Calculated properties

trigonal CdZn3S3Se (P3m1, #156)
functional: r2SCAN
unit-cell edge length a: 3.933 Å
cell length c: 12.98 Å

tetragonal Al2CO (P-4m2, #115)
functional: r2SCAN
unit-cell edge length a: 3.272 Å
cell length c: 4.133 Å
crystal density: 3.075 g cm⁻³
average nearest-neighbour interatomic distance: 1.924 Å
minimum pair distance r_min around Al sites: 1.912 Å
lab value: Al2CO (wurtzite, P63mc): density = 3.09 g/cm³ (X-ray density)

Sc4RhCu2In (R-3m)
functional: r2SCAN
unit-cell edge length a: 4.698 Å
cell length c: 23.03 Å
crystal density: 5.937 g cm⁻³
average nearest-neighbour interatomic distance: 2.772 Å
shortest Rh–neighbor distance in the first coordination shell: 2.667 Å
maximum first-shell Rh–neighbour separation r_max: 2.830 Å

rock-salt BaTe (Fm-3m)
functional: r2SCAN
unit-cell edge length a: 7.062 Å
crystal density: 4.997 g cm⁻³
average nearest-neighbour interatomic distance: 3.531 Å
mean Te–neighbor distance (6 nearest neighbors): 3.531 Å
lab value: a = 6.986 Å (diffraction), density = 5.13 g/cm³ (298 K)

orthorhombic Sc3NiCu2 (Cmmm, #65), (001) plane strained biaxially by -1.5%
functional: r2SCAN
unit-cell edge length a: 4.474 Å
lattice parameter b: 13.37 Å
cell length c: 3.262 Å
crystal density: 5.458 g cm⁻³
average nearest-neighbour interatomic distance: 2.737 Å
shortest Cu–neighbor distance in the first coordination shell: 2.756 Å

monoclinic FeCo3Si2 (C2/m, #12), pressurized to 2.5 GPa
functional: PBEsol
unit-cell edge length a: 6.593 Å
lattice parameter b: 3.925 Å
cell length c: 4.842 Å
crystal density: 7.665 g cm⁻³
average nearest-neighbour interatomic distance: 2.300 Å
shortest Co–neighbor distance in the first coordination shell: 2.243 Å

NaCl-type LiH
functional: r²SCAN+D3
unit-cell edge length a: 3.945 Å
lab value: a = 4.1 Å

Hf2TiS6 (P-31m)
functional: r²SCAN+rVV10
unit-cell edge length a: 6.162 Å
cell length c: 5.823 Å
crystal density: 5.179 g cm⁻³
average nearest-neighbour interatomic distance: 2.466 Å

Ba2GaSe4 (P21/c)
functional: r²SCAN0
unit-cell edge length a: 13.277 Å
lattice parameter b: 6.461 Å
cell length c: 20.844 Å
∠(a, c): 104.26 deg
lab value: a = 13.239, b = 6.431, c = 20.643 Å (single crystal, single-crystal X-ray diffraction, on the paper's own axes)

rhombohedral CdMg2S2Se (R3m, #160), pressurized to 2 GPa
functional: HSE06
unit-cell edge length a: 4.073 Å
cell length c: 29.97 Å
crystal density: 3.518 g cm⁻³
average nearest-neighbour interatomic distance: 2.474 Å
shortest Mg–neighbor distance in the first coordination shell: 2.432 Å
maximum first-shell Mg–neighbour separation r_max: 2.549 Å

orthorhombic Ba4BiI5 (Immm, #71)
functional: r2SCAN
unit-cell edge length a: 5.236 Å
lattice parameter b: 9.445 Å
cell length c: 20.12 Å
crystal density: 4.648 g cm⁻³
average nearest-neighbour interatomic distance: 3.491 Å
maximum first-shell Bi–neighbour separation r_max: 3.597 Å

tetragonal MgCd2Hg2Se5 (I-4m2, #119)
functional: HSE06
unit-cell edge length a: 4.334 Å
cell length c: 30.52 Å
crystal density: 6.055 g cm⁻³
average nearest-neighbour interatomic distance: 2.641 Å
shortest Cd–neighbor distance in the first coordination shell: 2.660 Å
maximum first-shell Cd–neighbour separation r_max: 2.664 Å